C8H10O8 (space group P2_1/c, monoclinic); r2SCAN+rVV10; electrons per atom (filled shells, C 2p) 2.4; band centre from the valence band top (filled shells, C 2p) -5.58 eV; electrons per atom (filled shells, H 1s) 0.4; band centre from the valence band top (filled shells, H 1s) -7.69 eV; electrons per atom (filled shells, O 2p) 4.7; band centre from the valence band top (filled shells, O 2p) -4.84 eV
stannite Cu2HgSnS4, neutral Sn vacancy, tin chemical potential at its upper limit; r2SCAN; unrelaxed formation energy 4.03 eV; change of net moment 0.0 μB
PrPdAl (space group P-62m); r2SCAN; electrons per atom (filled shells, Pr 5d) 2.2; band centre from the Fermi level (filled shells, Pr 5d) -2.26 eV; electrons per atom (filled shells, Pd 4d) 9.2; band centre from the Fermi level (filled shells, Pd 4d) -3.53 eV; electrons per atom (filled shells, Al 3p) 2.2; band centre from the Fermi level (filled shells, Al 3p) -2.37 eV
RaMn2Sb2 (space group I4/mmm, tetragonal); HSE06; calculated least direct gap 1.25 eV; calculated band gap with spin-orbit coupling 0.82 eV
Sr2SiCN4 (space group C2/m, monoclinic), under biaxial strain of -1.6% in the (001) plane; PBEsol; lattice constant a 11.12 Å; lattice constant b 3.923 Å; lattice constant c 6.772 Å; density 3.168 g/cm³; mean distance to the nearest neighbour 1.702 Å; shortest distance from C to its first shell of neighbours 1.240 Å
I4/mcm Ta5Si3(211) on P21/c Bi2O3(11-1); r2SCAN+rVV10 (remark: this method failed a lab check: work of separation); work of separation 2.29 J/m²
ZrP2S6 (space group P4_2/m, tetragonal); r2SCAN; Frohlich coupling (hole) 1.3; Frohlich coupling (electron) 1.1
Bi6MgO7(PO4)2 (space group C2, monoclinic); r2SCAN; energy above hull 0.0 meV/atom; cohesive energy 4.56 eV/atom; density 7.58 g/cm³; formation energy with spin-orbit coupling -1.744 eV/atom
Ag2BiGaS4 (space group Pmn21); r2SCAN; field gradient Vzz (Ag) 3.71 ×10²¹ V/m²; field gradient's asymmetry (Ag) 0.91; field gradient Vzz (Bi) -13.5 ×10²¹ V/m²; field gradient's asymmetry (Bi) 0.11; quadrupole coupling size (Bi) 137 MHz; highest NQR line (Bi) 22.9 MHz
Na2UF8 (space group I4/mmm, tetragonal), Na vacancy; HSE06; transition level above valence band (+1/0) 0.78 eV; transition level below conduction band (+1/0) 3.88 eV; transition level above valence band (0/-1) 1.40 eV; transition level below conduction band (0/-1) 3.27 eV
Hf3TiO8 (space group P-1, triclinic), Cl on the O site, Wyckoff site 2i, x = 0.43, y = 0.66, z = 0.92; r2SCAN with HSE06 band edges (remark: further charges may be stable); zero phonon line (hole capture at charge 0) 3.68 eV; relaxation energy (hole capture at charge 0) 0.77 eV; mean phonon energy (hole capture at charge 0) 75 meV; lower bound on the Huang Rhys factor (hole capture at charge 0) 10.2; classical barrier to nonradiative capture (hole capture at charge 0) 2.76 eV; emission peak if radiative (hole capture at charge 0) 2.91 eV
tetragonal TiAl (110) on a cubic ScAs (100) substrate; r2SCAN+rVV10; work of separation 2.25 J/m²; shortest distance across 2.79 Å; contact potential -0.124 eV
TaNb2Mo (space group F-43m, cubic); r2SCAN; elastic constant (C11) 303 GPa; elastic constant (C12) 157 GPa; elastic constant (C44) 23.8 GPa
Nb3Te (space group Pm-3n); r2SCAN; lattice constant a 5.269 Å; density 9.223 g/cm³; mean distance to the nearest neighbour 2.712 Å; mean distance from Nb to its 14 nearest neighbours 3.062 Å; vs observed: a = 5.261 Å
BaGaSiF (space group P4/nmm, tetragonal); r2SCAN; lowest optical phonon at the zone centre (negative if imaginary) 54.93 cm⁻¹
La2SnO2 (space group I4/mmm); r2SCAN; electrons per atom (filled shells, Sn 5p) 2.9; band centre from the Fermi level (filled shells, Sn 5p) -0.72 eV; electrons per atom (filled shells, O 2p) 4.6; band centre from the Fermi level (filled shells, O 2p) -3.86 eV
La5O2NS4 (space group C2/m, monoclinic), C on the N site; r2SCAN with HSE06 band edges (remark: further charges may be stable); unpaired electrons (charge +3) 0.00; unpaired electrons (charge +2) 1; unpaired electrons (charge +1) 0.00; unpaired electrons (charge -1) 0.00
Ga2Al3N5 (space group R3m, rhombohedral); PET-OMat-S+D3(BJ) (machine-learned potential) (remark: without LO-TO splitting); highest zone-center phonon frequency 821 cm-1
GdYCBr2 (space group P3m1); r2SCAN+rVV10; magnetisation 0.68 T
NiMn3Sn2(PO4)6 (space group P1, triclinic); r2SCAN+U; sizes of spin moments (with spin-orbit coupling, Ni) 1.71 μB
In2Bi (space group P6_3/mmc, hexagonal); r2SCAN+rVV10; interband ε2 (3 eV) 11; interband ε2 (5 eV) 2.2
ilmenite-type CaSnO3; r2SCAN; hole mass (in the ab plane) 3.4 m_e; hole mass (along c) 4.1 m_e
Ba2Co9O14 (space group R-3, rhombohedral); r2SCAN+U; hole mass (in the ab plane) 7.1 m_e; hole mass (along c) 4.2 m_e
Ag2CuAuO4 (space group Immm, orthorhombic); r2SCAN+rVV10 (remark: elastically unstable); elastic constant (C11) 294 GPa; elastic constant (C12) 26.9 GPa; elastic constant (C13) 127 GPa; elastic constant (C22) 53.2 GPa; elastic constant (C23) 35.8 GPa; elastic constant (C33) 411 GPa
fluorite TiO2; PBEsol; Poisson's ratio (Hill average) 0.353; vs observed: TiO2 (rutile, P42/mnm): Poisson's ratio 0.28
ζ-Mn2N; HSE06; calculated band gap 0.00 eV
TaCrSi (space group P-62m, hexagonal); r2SCAN; states at Fermi level with spin-orbit coupling 0.45 per eV per atom; cohesive energy with spin-orbit coupling 5.66 eV/atom
CaZn2Si2 (space group P4/nmm, tetragonal); r2SCAN; resistivity times mean free path along worst axis 105 ×10⁻¹⁶ Ω m²
Tl3Pu2TiTe6 (space group C2/m, monoclinic); r2SCAN+rVV10; hole mass (at 7° from the normal to the ab plane) 0.38 m_e; hole mass (along b) 0.58 m_e; hole mass (at 7° from a) 0.69 m_e
Tm3ScS6 (space group C2/m, monoclinic); r2SCAN; formation energy -2.35 eV/atom
TiVTa6 (space group P4/mmm, tetragonal); r2SCAN; density of states within about 0.2 eV of the Fermi level 1.518 states/eV per atom
MgNi2Al9 (space group I4_1/amd, tetragonal); r2SCAN; nearest neighbours (Ni–Al) 2.50 Å; nearest neighbours (Al–Al) 2.60 Å; nearest neighbours (Mg–Al) 3.15 Å